[r2SCAN+rVV10] Sn2Sb2Te5 in P-3m1: mean force-constant self-term for Sn = 47 N/m, mean force-constant self-term for Sb = 60 N/m, mean force-constant self-term for Te = 62 N/m
[DFT (r2SCAN)] Mo6V5Hf in Immm: volume-normalized absorption cross section of a small nanosphere in water (400–700 nm) = 10 μm²/μm³, volume-normalized absorption cross section of a small nanosphere in water (700–1350 nm) = 4.1 μm²/μm³
[DFT (r2SCAN)] rock salt ytterbium arsenide: atomic volume = 24 Å³/atom; vs observed: volume 23.12 Å³/atom (diffraction)
[r2SCAN with HSE06 band edges] Sr2ZnS3 in Pnma, Li on Zn's site, in the growth that favours it most: formation energy with the Fermi level at midgap = -0.36 eV